DFT results

Compound & Space group & System & experiment & Method & Remark & Result \\
\hline
Ca$_3$Pd$_3$Zn & Cmcm, orthorhombic & - & - & r²SCAN & - & elastic shear modulus 25.8 GPa; Young modulus 68.0 GPa; Poisson ratio (ν) 0.32; density ρ 5.45 g/cm^3; K 62.2 GPa; universal anisotropy 0.17 \\
KNa$_3$Pa$_2$S$_6$ & C2/m, monoclinic & - & - & r²SCAN & - & energy above the convex hull 67 meV atom⁻¹; E$_{coh}$ per atom 4.59 eV atom⁻¹; density ρ 4.22 g/cm^3; formation energy per atom including spin-orbit coupling -1.704 eV atom⁻¹ \\
Ag (111)/SiC (11−20) (4H structure) stack & - & - & - & r2SCAN+rVV10 & - & interfacial distance 2.10 angstrom \\
Sr2InIrO6 & P21/c & - & - & r²SCAN & - & conduction-band effective mass 4.60 m₀ \\
MnUO4 & Cmmm & - & - & HSE06 & - & calculated lowest direct bandgap 2.01 eV; calculated band gap including spin-orbit coupling 1.80 eV \\
O$_3$PbSi & P2/c, monoclinic & - & - & PBE0 & - & calculated lowest direct bandgap 5.06 eV \\
ScAlN$_2$ (110) [wurtzite (10-10)]/Ge (110) interface & - & - & - & r2SCAN+rVV10 with HSE06 band edges & - & VBO (ScAlN$_2$ − Ge) -2.53 eV; CBO (ScAlN$_2$ − Ge) 1.01 eV \\
Cs$_2$F$_{12}$Ni$_3$V & R-3m, rhombohedral & - & - & r2SCAN+U & - & principal component of the electric field gradient at the cesium site -0.60 ×10²¹ V/m²; η$_Q$(Cs) 0.00; magnitude of e²qQ/h at the Cs site 0.050 MHz; highest zero-field quadrupole resonance frequency of the Cs nuclei 0.011 MHz; principal component of the electric field gradient at the nickel site 7.84 ×10²¹ V/m²; η$_Q$(Ni) 0.06 \\
YPd$_3$ (100)/RuSe$_2$ (100) stack & - & - & - & r2SCAN+rVV10 & this method failed a lab check: work of separation & work of interfacial separation 2.24 J/m^2 \\
In$_4$NiYb & Cmcm, orthorhombic & - & - & r²SCAN & - & Ni–In nearest-neighbor distance 2.56 angstrom; minimum In–In interatomic distance 2.94 angstrom; Yb–In nearest-neighbor distance 3.24 angstrom \\
Al$_5$Ba$_5$P & P-6m2, hexagonal & - & - & r²SCAN & metallic, and in good metals electrons carry most of the heat & bulk modulus divided by modulus of rigidity 1.67; longitudinal sound velocity 3.76 km/s; transverse speed of sound 2.17 km/s; average elastic wave velocity v$_m$ 2.41 km/s; Debye temperature 230 K; glass limit of κ$_{lat}$ 0.46 W/(m K) \\
IrMnSi & Pnma, orthorhombic & - & - & LDA, by a search for non-collinear orders & - & net magnetic moment (non-collinear calculation) 0.00 μB per formula unit \\
ScIrIn5 & P4/mmm & - & - & r²SCAN & - & width of the hyperbolic region 0.00 eV; mean imaginary dielectric constant ε₂ due to interband transitions at wavelengths of 800 to 2500 nm 32 \\
21H-CSi & - & - & CSi (24-layer polytype, R3m): volume 10.37 Å³/atom (diffraction) & PBEsol & - & V/N 10.3 Å^3/atom \\
Na$_3$P$_3$O$_6$N$_3$H$_3$·H$_2$O & C2, monoclinic & - & - & r²SCAN & - & formation enthalpy -1.57 eV atom⁻¹ \\
Ca$_3$N$_6$NbZr$_2$ & C2/m, monoclinic & - & - & r²SCAN & - & principal component of the electric field gradient at the zirconium site 1.98 ×10²¹ V/m²; η$_Q$(Zr) 0.06; magnitude of e²qQ/h at the Zr site 8.41 MHz; highest zero-field quadrupole resonance frequency of the Zr nuclei 2.52 MHz; principal component of the electric field gradient at the niobium site 0.30 ×10²¹ V/m²; η$_Q$(Nb) 0.58 \\
TeTi & I4$_1$md, tetragonal & in the unit cell of HfTe & - & LDA & - & lowest optical phonon frequency at Γ (imaginary shown as negative) 103.0 cm^-1 \\
G-La$_2$O$_7$Si$_2$ & - & (001) face, terminated by 2 O over La and SiO & - & r²SCAN & - & γ$_{surf}$ 1.41 J/m^2 \\
SrTiF$_6$·2H$_2$O & P2$_1$/c, monoclinic & - & - & r²SCAN & - & u$_{rms}$(O) along a at 298 K 0.139 angstrom; u$_{rms}$(O) along b at 298 K 0.150 angstrom; rms displacement of O along c at 298 K 0.157 angstrom; u$_{rms}$(H) along a at 298 K 0.218 angstrom; u$_{rms}$(H) along b at 298 K 0.221 angstrom; rms displacement of H along c at 298 K 0.225 angstrom \\
N$_3$NbSr$_3$ & Cmcm, orthorhombic & - & - & HSE06 & - & lattice parameter a 9.115 angstrom; lattice constant b 11.16 angstrom; lattice parameter c 5.516 angstrom; density ρ 4.707 g/cm^3; ⟨d$_{NN}$⟩ 2.236 angstrom \\
Ca$_2$S$_2$Se$_2$Sn & Pbam, orthorhombic & - & - & HISS & - & compression modulus 54 GPa \\
Ti2Ni2Cu2GaAl & P-4m2 & - & - & r²SCAN & - & magnitude of e²qQ/h at the Cu site 1.18 MHz; highest zero-field quadrupole resonance frequency of the Cu nuclei 0.676 MHz; principal component of the electric field gradient at the gallium site 0.25 ×10²¹ V/m²; η$_Q$(Ga) 0.00; magnitude of e²qQ/h at the Ga site 1.02 MHz; highest zero-field quadrupole resonance frequency of the Ga nuclei 0.509 MHz \\
BaCoO$_5$Pa & C2/c, monoclinic & - & - & r2SCAN+U & - & net magnetic moment μ 0.00 μ_B/atom \\
HfMo$_2$Zr & P4/mmm, tetragonal & - & - & HSE06 & - & formation enthalpy 0.18 eV atom⁻¹ \\
BaGeO$_6$Te & P-6c2, hexagonal & Ba monovacancy & - & r2SCAN with HSE06 band edges & - & zero-phonon transition energy for electron capture by the q = -1 defect 3.08 eV; d$_{FC}$ (electron capture, initial charge state -1) 1.71 eV; mean phonon energy ħω for electron capture at q = -1 64 meV; Huang–Rhys factor S (lower bound, electron capture, q = -1) 26.7; classical barrier for electron capture by multiphonon emission at a center of charge -1 0.28 eV; peak photon energy emitted if electron capture by the -1 charge state is radiative 1.38 eV \\
β-FeHTi & Pmma, orthorhombic & (100) face, terminated by half a layer of H over TiFe & - & r²SCAN & - & work function Φ 4.55 eV \\
As$_3$CuGe$_2$ & Cc, monoclinic & - & - & HSE06 with spin-orbit coupling & - & SOC-induced band gap narrowing (HSE06) 0.07 eV \\
Fm-3m Ag(100) on I-42d AgGaS2(101) & - & - & - & r2SCAN+rVV10 & - & shortest film–substrate distance 2.64 angstrom; interfacial dipole -0.628 eV \\
As$_8$Ga$_5$In$_3$ & P3m1, trigonal & - & - & PBEsol & - & lowest optical phonon frequency at Γ (imaginary shown as negative) 24.80 cm^-1; direction-averaged lattice contribution to the thermal conductivity at 300 K 12.00 W/(m K); lattice thermal conductivity κ$_⊥$ (normal to c) at 300 K 13.61 W/(m K); κ$_L$,c(300 K) 8.777 W/(m K); average lattice thermal conductivity of the isotopically pure crystal at 300 K 12.09 W/(m K) \\
Cl$_8$Ge$_2$MnNa & P-1, triclinic & - & - & r2SCAN+U+rVV10 & - & V/N 25.1 Å^3/atom \\
MoPRu & Pnma, orthorhombic & (100) face & - & r²SCAN & - & γ$_{surf}$ 2.33 J/m^2 \\
C$_{12}$H$_{20}$N$_{10}$O$_6$Zn & P-1, triclinic & - & - & r2SCAN+rVV10 & - & elastic constant C$_{24}$ 11.6 GPa; elastic constant C$_{25}$ -1.1 GPa; elastic constant C$_{26}$ -10.2 GPa; elastic constant C$_{34}$ 17.0 GPa; elastic constant C$_{35}$ -3.3 GPa; elastic constant C$_{36}$ -4.7 GPa \\